We ran r²SCAN+rVV10 on (H3O)2UF6 (space group C2/m, monoclinic) and found that its heat of formation is -2.19 eV/atom. When BaLaGaO4 (space group P212121, orthorhombic) is calculated with r²SCAN+rVV10, the heat of formation is -3.05 eV/atom. When Cs2SiSe4 (space group C2/m, monoclinic) is calculated with r2SCAN, the heat of formation is -1.04 eV/atom. When SrGaB2O6 (space group R-3) is calculated with r2SCAN, the heat of formation is -2.46 eV/atom. We ran r²SCAN+U+rVV10 on Cu3Zn(OH)6Cl2 (space group P-3m1) and found that its heat of formation is -1.08 eV/atom. We ran PBE on Nb5Ga3 (space group I4/mcm, tetragonal) and found that its heat of formation is -0.34 eV/atom. In experiments on Nb5Ga3 (I4/mcm), the formation enthalpy is -212 kJ/mol (by direct synthesis calorimetry). When Cs2Np2Se5 (space group Cmce, orthorhombic) is calculated with r²SCAN+rVV10, the heat of formation is -1.59 eV/atom. When Cu5Au6As (space group Immm, orthorhombic) is calculated with r2SCAN, the heat of formation is 0.03 eV/atom.